formula, symmetry, system, theory, remark, result, expt.
PbFeBrCl4, P-1, -, r2SCAN+U+rVV10 shifted to the HSE06 gap, -, calculated excess of the optical onset over the energy gap 0.08 eV; direct optical absorption onset E_onset at 10 μm⁻¹ 3.04 eV; direct-transition absorption coefficient α(589 nm) 0.00 per μm; photovoltaic efficiency limit of a 0.5 μm film from direct optical transitions 7.4 %, -
Mg2TiO4, Pbam, -, HSE06+BSE, -, binding energy of the first direct exciton 0.665 eV; lowest optically allowed excitonic transition energy 3.677 eV; n_BSE(589 nm) 2.175, "Mg2TiO4 (cubic, Fd-3m): refractive index = 1.959 (at 589 nm)"
zinc-blende GaSb, F-43m, Be on Ga's site next to a vacancy of Sb, DFT-HSE06, the host may rearrange around Be_Ga–v_Sb(-2); shallow levels aren't counted, lower limit of the stable charge-state range -2 e, -
monoclinic HfO2, P21/c, C on O's site next to La on Hf's site, DFT-HSE06, the host may rearrange around C_O–La_Hf(+5); C_O–La_Hf(+5) may not be converged, charge-state transition level (+5/+3) referenced to the VBM 2.21 eV; charge-state transition level (+5/+3) under the CBM 3.48 eV, -
Ca12Zn5In, Immm, -, DFT-r2SCAN, -, formation energy per atom -0.21 eV per atom, -
ScPd6Cu5, Cmmm, -, DFT-r2SCAN, -, elastic stiffness C44 94.9 GPa; elastic stiffness C55 92.4 GPa; elastic stiffness C66 19.7 GPa, -
ScAgAl, P-6m2, -, DFT-PBEsol, -, density 5.429 g/cm^3; avg. NN distance rNN 2.736 Å; lattice parameter a 4.483 Å; unit-cell edge length c 3.160 Å; average nearest-neighbor distance at the 3-coordinate Al site 2.588 Å, -
CdTiO3, Pnma, "under uniaxial strain of +1.6% in the [001] direction, other dimensions fixed", GW (G₀W₀@PBE), -, calculated bandgap energy 3.51 eV, "unstrained CdTiO3 (Pnma): band gap = 2.8 eV (powder, diffuse reflectance)"
Fm-3m TaC(100) on Pmn21 AgCu2PS4(110), -, -, r2SCAN+rVV10, -, shortest film–substrate distance 2.59 Å; interface dipole -0.01 eV, -
Sb3TeSe6, P2_1/m, -, r2SCAN+rVV10, -, D(EF) 0.085 per eV per atom, -
Sr2SnAs2, Immm, -, PET-OMAD-S (machine-learned potential), -, formation energy per atom -0.87 eV per atom, -
ε-NbN, P63/mmc, -, DFT-r2SCAN, -, volume 10.8 Å3/atom, NbN (Fm-3m): volume = 10.52 Å³/atom (diffraction)
Hf3Ni4Bi4, I-42m, "C on Bi's site, site 4e at 0 0 0.27, in the growth that favours it most", r2SCAN with HSE06 band edges, -, defect formation energy at mid-gap 5.83 eV, -
Cs2KCu2Cl6, C2/m, -, r2SCAN+U+rVV10, -, Cu 3d projected DOS at the Fermi level (states/eV per Cu atom) 1.75; Cl 3p projected DOS at the Fermi level (states/eV per Cl atom) 0.39, -
Co2Cu5, Immm, -, DFT-r2SCAN, -, total magnetic moment per atom 0.54 μ_B/atom, -
L10 PtMn, -, [100] axis strained uniaxially by +0.75%, SevenNet-l3i5 (machine-learned potential), -, volume 15.2 Å3/atom, unstrained PtMn (P4/mmm): volume = 14.66 Å³/atom (diffraction)
NdZn (110) on a ZnRh2O4 (110) substrate, -, -, r2SCAN+rVV10, this method failed a lab check: work of separation, work of separation 4.93 J m-2, -
double perovskite La2MgHfO6, -, -, DFT-r2SCAN, -, conduction-band density-of-states effective mass 6.5 m_e; electron effective density of states (Nc) at 300 K 4.2e+20 cm^-3; energy separation between the two lowest conduction bands 0.00 eV; hole effective mass 3.3 m_e; hole DOS mass mdh 4.8 m_e; effective valence band density of states (300 K) 2.6e+20 cm^-3, -
Sr2PtTiO6, I4/m, -, r2SCAN + SOC, "The undoped crystal's own electrons and holes change the coefficient by 10 μV/K or more up to 10¹⁸ per cm³ at 900 K, and the second set's often at heavier doping and lower temperature too. Those values hang on the gap, and on giving electrons and holes the same relaxation time. r2SCAN usually makes a gap too narrow. HSE06 gives these bands a gap of 2.48 eV", relaxation-time-normalized electrical conductivity of the undoped crystal at 600 K 0.00011 ×10¹⁸ per Ω m s; relaxation-time-normalized electrical conductivity of the undoped crystal at 900 K 0.012 ×10¹⁸ per Ω m s, -
Si3Ge (110) [diamond structure (100)] on a Zn3P2 (001) substrate, -, -, r2SCAN+rVV10, -, work of separation 1.51 J m-2; shortest film–substrate distance 2.21 Å; interface dipole 0.06 eV, -
SiO2, Pm-3m, O vacancy (VO), "the study of a defect (r2SCAN, against HSE06's band edges)", -, defect formation energy at mid-gap under the most favorable growth conditions 1.02 eV, -
V2MnPd8, C2/m, -, DFT-r2SCAN, -, saturation magnetisation μ_0M_s 0.047 T; degree of spin polarisation at the Fermi energy -35 %, -
PtAg4, R-3m, -, DFT-r2SCAN, -, plasma energy ħω_p 7.51 eV; Fermi velocity vF (rms) 10.8 ×10⁵ m/s; figure of merit ρ0λ 9.62 ×10⁻¹⁶ Ω m²; plasma frequency along the direction where it is lowest 6.16 eV; maximum Drude plasma frequency 8.10 eV; product of bulk resistivity and mean free path (ρ0λ) along the optimal axis 8.15 ×10⁻¹⁶ Ω m², -
K2PuCl5, Pnma, -, r2SCAN+rVV10, -, energy separation to the next valence band of the same spin 0.00 eV; absolute VBM↑–VBM↓ separation 2.06 eV, -
Hf4C3S, Cmmm, -, DFT-r2SCAN, -, formation energy per atom -1.24 eV per atom, -
RaPb2O2Te, P2_1/m, -, r2SCAN+rVV10, -, 6s orbital population per Pb atom (occupied states) 1.8; Pb 6s-band center vs. VBM (occupied states) -6.75 eV; 6p orbital population per Pb atom (occupied states) 1.5; Pb 6p-band center vs. VBM (occupied states) -2.74 eV; 2p orbital population per O atom (occupied states) 5.1; O 2p-band center vs. VBM (occupied states) -2.54 eV, -
MgYAlGe2, P3m1, -, DFT-PBEsol, -, density of states within about 0.2 eV of the Fermi energy 0.175 states/eV per atom; ħω_p (directional average) 2.520 eV; Drude ħω_p (ab-plane component) 2.712 eV; orientationally averaged ρλ figure of merit 42.89 10⁻¹⁶ Ω m²; basal-plane ρλ 35.32 10⁻¹⁶ Ω m², -
Ag2CdSiSe2S2, Fmm2, -, DFT-r2SCAN, -, elastic stiffness C44 15.0 GPa; elastic stiffness C55 21.3 GPa; elastic stiffness C66 10.1 GPa, -
ordered SrPd2Sb1.5As0.5, P-4m2, -, DFT-r2SCAN, -, EFG Vzz (Sr) 0.51 ×10²¹ V/m²; EFG asymmetry parameter η at the Sr site 0.93; Sr NQCC (absolute value) 3.76 MHz; Sr NQR frequency ν_NQR (highest line) 0.580 MHz; EFG Vzz (As) -12.4 ×10²¹ V/m²; EFG asymmetry parameter η at the As site 0.00, -
MgNi4B4, P42/n, -, DFT-r2SCAN, -, hyperbolic bandwidth 0.00 eV; average interband ε₂ between 800 and 2500 nm 37, -
trirutile-type Li2MoF6, P4_2/mnm, -, DFT-r2SCAN, the magnetic order is undecided, total magnetic moment per atom 0.22 μ_B/atom, -
Ca2Al2Sn2O9, Pbcn, Ga atom occupying a Sn lattice site (GaSn), r2SCAN with HSE06 band edges, -, photoluminescence linewidth at 300 K for recombination of a conduction-band electron with the defect in charge state 0 0.71 eV, -